formula	space group	system	theory	remark	result	expt.
anatase (TiO$_2$)	-	-0.8% uniaxial strain along [001]	DFT (r2SCAN)	doubtful: two programs disagree under PBEsol	mean lattice thermal conductivity at 300 K 10.34 W/(m K); lattice thermal conductivity across the c axis at 300 K 11.89 W/(m K); mean lattice thermal conductivity at 300 K with a single isotope of each element 10.38 W/(m K)	TiO2 (I41/amd): thermal conductivity 13.9 W/(m K) (film, 345 nm, in the basal plane, 295 K, beam-offset time-domain thermoreflectance); TiO2 (anatase, I41/amd): thermal conductivity 5.7 W/(m K) (300 nm polycrystalline sputtered film, through-thickness, electrical conductivity below 3 S/m, pulsed light heating thermoreflectance)
LiAlC	F-43m	-	DFT (r2SCAN)	-	mean lattice thermal conductivity at 300 K 42.87 W/(m K); mean lattice thermal conductivity at 300 K with a single isotope of each element 43.27 W/(m K)	-
SrNbNO$_2$	I4cm	-	PET-OMAD-S (machine-learned potential)	-	mean lattice thermal conductivity at 300 K 4.942 W/(m K); lattice thermal conductivity across the c axis at 300 K 5.221 W/(m K); lattice thermal conductivity along the c axis at 300 K 4.385 W/(m K); mean lattice thermal conductivity at 300 K with a single isotope of each element 4.948 W/(m K)	-
2H-AgGaO2	P63/mmc	-	DFT (PBEsol)	-	mean lattice thermal conductivity at 300 K 22.52 W/(m K); lattice thermal conductivity across the c axis at 300 K 20.16 W/(m K); lattice thermal conductivity along the c axis at 300 K 27.24 W/(m K); mean lattice thermal conductivity at 300 K with a single isotope of each element 22.82 W/(m K)	-